Calculated properties

VW2Mo3 in Cmmm; r2SCAN; bulk modulus 276 GPa
Ag6Au5In in Immm; r2SCAN; unscreened plasma energy of free electrons 7.92 eV; least unscreened plasma energy over polarisations 7.09 eV; plasmonic quality −ε1/ε2 at 633 nm 3.1; sunlight absorbed by an opaque piece 16 %; daylight through a 10 nm film 45 %; width of hyperbolic range 0.00 eV
TaMoMn3Si in P6_3mc, No. 186, j: 0.6, double counting: fixed, bands: r2scan, kelvin: 600; r2SCAN+DMFT at 600 K with J = 0.6 eV and a fixed double counting; magnetic ions' share of the states at the poorer edge of the gap by DMFT, taken as 0 if there is no gap or a wide band sets it 0.00 %
Pb3(B3O7)(NO3) in Pnma, No. 62; r2SCAN; electron density of states mass 6.3 m_e; effective density of conduction states at 300 K 4e+20 per cm³; distance to the next conduction band 0.00 eV; hole mass 7.2 m_e; hole density of states mass 6.2 m_e; effective density of valence states at 300 K 3.9e+20 per cm³
NiPd2F9 in P321, No. 150; r2SCAN+U; mean Bader charge (Ni) 1.60 e; mean Bader charge (Pd) 1.79 e; mean Bader charge (F) -0.57 e
Li2Pt(IO3)6 in P3, N on O's site, site 3d at 0.53 0.39 0.32; r2SCAN with HSE06 band edges; transition level above valence band (+3/+2) 1.00 eV; transition level below conduction band (+3/+2) 2.54 eV; transition level above valence band (+2/+1) 1.28 eV; transition level below conduction band (+2/+1) 2.25 eV; transition level above valence band (+1/0) 1.52 eV; transition level below conduction band (+1/0) 2.02 eV
Y2MgZn2 in Cmmm, No. 65; r2SCAN; shear modulus 32.0 GPa; Young's modulus 80.5 GPa; Poisson ratio 0.26; density 4.76 g/cm³; hydrostatic bulk modulus 54.5 GPa; universal anisotropy index 0.75
YRh7 in Fm-3m; r2SCAN; formation energy -0.25 eV per atom
Mn4Ru8SbAs3 in Pm-3m, No. 221, -2.25% uniaxial strain along [001]; r2SCAN; volume 13.8 Å³ per atom
Cu3TeS3Cl in R3m, No. 160; r2SCAN shifted to the HSE06 gap; refractive index at long wavelengths 2.80; electronic permittivity 7.85; refractive index at 589 nm 3.38; birefringence at long wavelengths 0.286; birefringence at 589 nm 0.700; onset of direct absorption at 1 per μm 1.97 eV
LuYO3 in Pnma, No. 62; HSE06; computed band gap 6.11 eV
Cs4V2O7 in C2/m, No. 12; r2SCAN; nearest neighbours (V–O) 1.68 Å; nearest neighbours (Cs–O) 2.95 Å
CaTeO4 in P2/c, No. 13; PBEsol; mean electron effective mass 0.49 electron masses
Sr3GaO in Pm-3m; PBEsol (remark: without LO-TO splitting); highest zone-center phonon frequency 245 cm⁻¹
ZrRuCoAl in F-43m, No. 216; r2SCAN; elastic constant C33 344.5 GPa; elastic constant C44 103.2 GPa; Poisson's ratio (Hill average) 0.265; longitudinal speed of sound in a polycrystal 6.512 km/s; transverse speed of sound in a polycrystal 3.684 km/s; elastic Debye temperature 500.0 K
La5FeRe3O16 in P-1, No. 2; r2SCAN+SOC; orbital moments (spins along [0.47 0.46 1], Fe) 0.048 μB; orbital moments (spins along [1 0.66 −0.18], Fe) 0.042 μB
Y2(SeO3)3 in P-1, No. 2; r2SCAN; elastic constant (C24) -14.1 GPa; elastic constant (C25) -7.1 GPa; elastic constant (C26) -0.3 GPa; elastic constant (C34) 3.5 GPa; elastic constant (C35) -11.9 GPa; elastic constant (C36) -6.8 GPa
K3SmAs2S8 in C2/c; LDA; volume 25.3 Å³ per atom [measured: volume = 27.49 Å³/atom (220 K, diffraction)]
Be2Zn3Se5(11-20) slab in R3m, No. 160, 3.8 Å film; r2SCAN; surface electron affinity 2.88 eV
LiMnBr3 in P2_1/m, No. 11; r2SCAN+U+rVV10; layer thickness between outermost nuclei 6.21 Å; layer strain when freed -0.1 %; layer spacing in the crystal 9.41 Å; shortest contact between layers 3.92 Å
Hg3Cd8MnTe12 in P1, No. 1; r2SCAN+rVV10; bulk modulus 43 GPa
Ca8PdSn2 in C2/m, No. 12; r2SCAN; elastic constant (C46) 2.3 GPa
TiP2O6F2 in P-3m1, No. 164; HSE06; computed layer band gap 4.11 eV
CdZnSnSe4 in I-4, No. 82, -1% biaxial strain in the (001) plane; r2SCAN; lowest optical phonon at the zone centre (negative if imaginary) 58.61 cm⁻¹; mean electronic relative permittivity 6.984; long-wavelength refractive index (mean over directions) 2.643